DFT results

- B2 Gd1 Na3 O6 (space group P21/c): r2SCAN shifted to the HSE06 gap RI at 589 nm (58° from the c axis) 1.65, n (E ∥ b, λ = 589 nm) 1.67, RI at 589 nm (vibration direction 26° from a) 1.68
- In4 La1 Ni1 (space group Cmcm), (112) surface plane, terminated by In over Ni: DFT (r2SCAN) surface energy 0.84 J m⁻²
- film of TbNiSb(110) (F-43m) on HfSe3(001) (P21/m): r2SCAN+rVV10 work of separation per unit area 1.28 J m⁻², d_min (film–substrate) 2.41 Å
- Cu2 Mo4 O13 (space group P-1), (100) surface plane: DFT (r2SCAN) surface energy 0.29 J m⁻²
- LaCo2As2 (space group P4/nmm): DFT (r2SCAN) magnetization M 0.20 μ_B/atom [measured: LaCo2As2 (I4/mmm): saturation moment per atom 0.2 μB (single crystal, 2 K, magnetization against field)]
- In1 Na1 O1 S1 (space group Pmc21): hybrid DFT (HSE06) calculated energy gap 3.17 eV
- MgZn2PBr3 (space group Pm): hybrid DFT (HSE06) V/N 28.0 Å3/atom
- As2 Ca1 Cu6 (space group P4/mmm): SevenNet-0 (machine-learned potential) heat of formation -0.21 eV/atom
- Cs3NaAg2H6 (space group P-3m1): DFT (r2SCAN) heat of formation -0.16 eV/atom
- orthorhombic Sr2Si: DFT (r2SCAN) rms displacement of Sr along the a axis at 298 K 0.129 Å, u_rms(Sr) along b at 298 K 0.128 Å, rms displacement of Sr along c at 298 K 0.121 Å, rms displacement of Si along the a axis at 298 K 0.123 Å, u_rms(Si) along b at 298 K 0.115 Å, rms displacement of Si along c at 298 K 0.114 Å
- La2 Ni7 P4 (space group Pmn21): DFT (r2SCAN) density of electronic states at εF 0.53 per eV per atom
- Gd2 O7 W2 (space group I41/a): r2SCAN+U energy above the ground-state hull 39 meV atom⁻¹, crystallographic density Dx 9.38 g/cc
- Ta5 W1 (space group P4/mmm): DFT (r2SCAN) main component Vzz of the EFG tensor at W -2.17 ×10²¹ V/m², W quadrupolar asymmetry parameter ηQ 0.00
- C11H19N3O3 (space group P1): r2SCAN+rVV10 energy above the ground-state hull 133 meV atom⁻¹, atomization energy per atom 4.52 eV/atom, crystallographic density Dx 1.35 g/cc
- Co4 La1 (space group I4/mmm): DFT (r2SCAN) V/N 16.0 Å3/atom
- C5 Ge1 Pb5 Sn1 (space group Pmm2): hybrid DFT (HSE06) DOS within ~0.4 eV of EF 0.107 states/eV per atom
- Ca2 Mg1 O6 Te1 (space group P21/c): hybrid DFT (HSE06) calculated energy gap 5.18 eV
- Zr4CN (space group Cmmm), +1% biaxial strain in the (010) plane: PET-OMAD-S (machine-learned potential) (remark: without LO-TO splitting) ω_max(Γ) 603 cm-1
- C15H13ClN4O2 (space group P-1): r2SCAN+rVV10 energy above the ground-state hull 257 meV atom⁻¹, atomization energy per atom 5.06 eV/atom, crystallographic density Dx 1.46 g/cc
- Ca1 Fe1 Ni3 Ru1 (space group P6/mmm), 1/1 SL: SevenNet-0 (machine-learned potential) V/N 14.8 Å3/atom
- Hf4 In1 Zr3 (space group Immm): DFT (r2SCAN) R(450 nm) 49 %, R(550 nm) 60 %, R(633 nm) 59 %, R(650 nm) 59 %
- Sr2InNbO6 (space group P21/c), Nb on In's site: hybrid DFT (HSE06) ε(+2/+1) − Ev 3.92 eV, Ec − ε(+2/+1) 1.36 eV, ε(+1/0) − Ev 4.29 eV, donor ionization energy (+1/0) 0.99 eV, acceptor ionization energy (0/-1) 4.41 eV, Ec − ε(0/-1) 0.87 eV
- Bi2 Li3 Tb1 (space group P-3m1): r2SCAN with spin–orbit coupling (remark: The undoped crystal's own electrons and holes change the coefficient by 10 μV/K or more up to 10²⁰ per cm³ at 300 K, up to 10²⁰ at 600 K and up to 10²⁰ at 900 K, and the second set's often at heavier doping and lower temperature too. Those values, of which some even have their sign reversed, hang on the overlap, and on giving electrons and holes the same relaxation time. r2SCAN can close a real gap. In the DFT code and without spin-orbit coupling, HSE06 gives these bands a gap of 0.02 eV) undoped Seebeck coefficient at 300 K in the density-of-states scattering model 31 μV/K, undoped Seebeck coefficient at 600 K in the density-of-states scattering model 61 μV/K, undoped Seebeck coefficient at 900 K in the density-of-states scattering model 63 μV/K
- La12AgIn3 (space group P4/mmm): DFT (r2SCAN) plasma frequency ωp 2.73 eV, root mean square (RMS) electron velocity on the Fermi surface 2.84 ×10⁵ m/s, ρ0 × λ 21.1 ×10⁻¹⁶ Ω m², min. plasma freq. 2.33 eV, Drude plasma energy (maximum over directions) 2.91 eV, ρλ product along the best axis 18.7 ×10⁻¹⁶ Ω m²